First-principles data

| Compound | Symmetry | Method | Result | experiment |
|---|---|---|---|---|
| Rh2 Sn1 Y1 | Fm-3m | DFT (r2SCAN) | site moments (Rh) 0.38 μB; site moments (Sn) 0.03 μB | - |
| O4 Pu1 Sr1 | C2/m | r2SCAN+U | site moments (Pu) 2.08 μB | - |
| Cl5 Cs1 Li1 U1 | C2/c | r2SCAN+U | site moments (U) 2.72 μB | - |
| Eu1 F1 H1 O1 | C2/m | DFT (r2SCAN) | site moments (Eu) 6.70 μB | - |
| PdF5 | C2/c | r2SCAN+rVV10 | site moments (Pd) 0.32 μB | - |
| Cr1 O12 P4 | C2/c | r2SCAN+U | site moments (Cr) 2.02 μB | - |
| Cu6OF11 | Amm2 | DFT (r2SCAN) | site moments (O) 0.14 μB | - |
| Gd3 In1 N1 | Pm-3m | DFT (r2SCAN) | site moments (Gd) 7.02 μB; site moments (In) -0.20 μB; site moments (N) -0.16 μB | - |
| CsCr(AsO4)2 | C2/m | r2SCAN+U | site moments (Cr) 1.19 μB | - |
| Fe3 Ge1 Ti2 | R-3m | DFT (r2SCAN) | site moments (Ti) -0.94 μB; site moments (Fe) 2.29 μB | - |
| Fe3 Ni2 | R-3m | DFT (r2SCAN) | site moments (Ni) 0.81 μB | Fe0.6Ni0.4 (alloy, Fm-3m): ordered moment = 0.83 μB (polycrystal, for Ni, 298 K, disordered, neutron scattering) |
| Pd4 Pt15 Rh1 | P4/mmm | DFT (r2SCAN) | site moments (Rh) 1.14 μB | - |
| La4CoO8 | C2/c | r2SCAN+U | site moments (Co) 0.95 μB | - |
| Hf1 Ti1 Zr14 | Amm2 | DFT (r2SCAN) | site moments (Ti) 0.90 μB | - |
| Gd2PtAl6Si4 | R-3m | DFT (r2SCAN) | site moments (Gd) 7.07 μB | - |
| cubic Laves phase EuPd2 | - | DFT (r2SCAN) | site moments (Eu) 6.87 μB; site moments (Pd) -0.05 μB | ordered moment = 7 μB (single crystal, for Eu, magnetization) |
| B1 C1 Co1 Hf1 | P4/nmm | DFT (r2SCAN) | site moments (Co) 0.13 μB | - |
| Fe1 Ga2 Mg1 Rh4 | P4/mmm | DFT (r2SCAN) | site moments (Fe) 3.40 μB; site moments (Rh) 0.33 μB | - |
| Co1 Ir2 Ti3 | P4/mmm | DFT (r2SCAN) | site moments (Co) 1.52 μB; site moments (Ir) -0.05 μB | - |
| Co1 K2 O4 Sn1 | I-4 | r2SCAN+U | site moments (Co) 2.50 μB; site moments (O) 0.05 μB | - |
| C2 Ga2 Mn1 Nb3 | P3m1 | DFT (r2SCAN) | site moments (Mn) 2.91 μB | - |
| Co1 Mg1 Sc1 Y1 | P4mm | DFT (r2SCAN) | site moments (Y) -0.10 μB; site moments (Sc) -0.16 μB; site moments (Mg) 0.06 μB; site moments (Co) 1.53 μB | - |
| AgTi2S4 | Fd-3m | DFT (r2SCAN) | site moments (Ti) 0.39 μB | - |
| C2 Cr1 Na1 O6 | R-3 | r2SCAN+U | site moments (Cr) 2.47 μB | - |